First-principles data

crystal, symmetry, case, functional, remark, result, observed
Ir2 Si1 Sr2, C2/c, -, r2SCAN, -, N(E_F) with SOC 0.28 per eV per atom, -
strontium fluorapatite (Sr5(PO4)3F), -, holes, HSE06 + spin-orbit coupling, "The holes are so heavy that they may hop rather than move in bands, which the calculation assumes", maximum PF/τ at 300 K 4.6 ×10¹⁰ W/(m K² s); maximum PF/τ at 600 K 5.4 ×10¹⁰ W/(m K² s); maximum PF/τ at 900 K 5.1 ×10¹⁰ W/(m K² s), -
AsTe3, R-3m, -, r2SCAN+rVV10, -, total magnetic moment per atom 0.00 μ_B/atom, -
Ag2 Ca8 Rh1, C2/m, -, r2SCAN, -, V_zz at the Rh nucleus 2.05 ×10²¹ V/m²; EFG asymmetry (Rh) 0.48; V_zz at the Ag nucleus 1.41 ×10²¹ V/m²; EFG asymmetry (Ag) 0.32, -
ordered Cd0.25Zn0.75Se0.5Te0.5, Cm, +1.2% (001) biaxial strain, HSE06, -, lowest zone-centre optic mode frequency (negative when imaginary) 41.85 1/cm, -
wolframite InTaO4, P2/c, "+1% biaxial strain in the (001) plane, other dimensions held", PET-OMat-S (machine-learned potential), -, lowest zone-centre optic mode frequency (negative when imaginary) 100.1 1/cm, -
Ag2 Se4 Sn1 Y1, P2/m, -, r2SCAN, -, volume-normalized absorption cross section of a small nanosphere in water (400–700 nm) 8.3 μm²/μm³; volume-normalized absorption cross section of a small nanosphere in water (700–1350 nm) 5.3 μm²/μm³, -
MgV2O6, C2/c, "(11-1) surface, ending in O over V, from the bulk band edges", HSE06, -, conduction band minimum below the vacuum level 5.26 eV, -
calcium peroxide, Pna2_1, -1% (001) biaxial strain, r2SCAN+D3(BJ)-ATM, -, computed minimum direct energy gap 4.250 eV, -
Ta3VW4, P4/mmm, "(110) surface, 11.2 Å film", LDA, -, vacuum work function 4.57 eV, -
ordered In0.375Ga0.125Al0.5Sb0.125As0.875, Pm, -, HLE17, -, computed electronic band gap 0.20 eV, -
amorphous DyGaO3 on GaN, -, -, r2SCAN, a learned potential made the glass, volumetric mass density of the gate dielectric 6.877 g cm⁻³; electronic contribution to the insulator's dielectric constant 3.608, -
TeSe2, C2/m, "(111) surface, ending in TeSe2 over TeSe2, from the bulk band edges", HSE06, -, VBM depth below vacuum 5.20 eV, -
LaZn3P3, P63/mmc, -, HSE06, -, computed electronic band gap 0.64 eV, "band gap = 0.4 eV (hexagonal ScAl3C3-type, powder, UV-Vis diffuse reflectance)"
ordered Sr2.5Ca0.5AlO4F, Fmm2, Mg_Al defect, r2SCAN with HSE06 band edges, further charges may be stable, luminescence band width at 300 K for capture of an electron by the defect with charge 0 0.73 eV, -
vacancy-ordered double perovskite cesium platinum iodide, -, at 300 kelvin, r2SCAN+rVV10, -, median phonon mean free path for heat conduction 8.6 nm; median group speed of heat-conducting phonon modes 1.2 km s⁻¹; median lifetime of the phonons responsible for heat conduction 5.2 ps, -
TlGa11As12, P3m1, -, r2SCAN, -, compression modulus 70 GPa, -
TaAgZn2, P4/mmm, -, r2SCAN, -, volume-normalized absorption cross section of a small nanosphere in water (400–700 nm) 17 μm²/μm³; volume-normalized absorption cross section of a small nanosphere in water (700–1350 nm) 5.7 μm²/μm³, -
Co4 La1 Na1 P4, P4/mmm, -, r2SCAN, -, number of electrons in occupied 5d states per La atom 2.2; normalized first moment of the occupied La 5d projected density of states about E_F -3.05 eV; number of electrons in occupied 4f states per La atom 0.2; normalized first moment of the occupied La 4f projected density of states about E_F -1.87 eV; number of electrons in occupied 3d states per Co atom 8.0; normalized first moment of the occupied Co 3d projected density of states about E_F -2.26 eV, -
Br3 Cu2, Imm2, -, HSE06, -, computed single-spin-channel band gap 3.92 eV, -
ScS (100)/YScO3 (100) interface, -, -, r2SCAN+rVV10, this method failed a lab check: work of separation, ideal work of separation 1.22 J m-2, -
Cr1 N5 Ti2 Zr2, I4mm, -, HSE06, not the ground state, total magnetic moment per atom 0.26 μ_B/atom, -
Hf1 Lu3 Pd4, Cm, -, HSE06, without LO-TO splitting, highest optical phonon frequency at Γ 156 1/cm, -
ZnAg11Nb4S16, I-42m, -, r2SCAN, -, cell length a 12.02 Å; length of lattice vector c 12.17 Å, -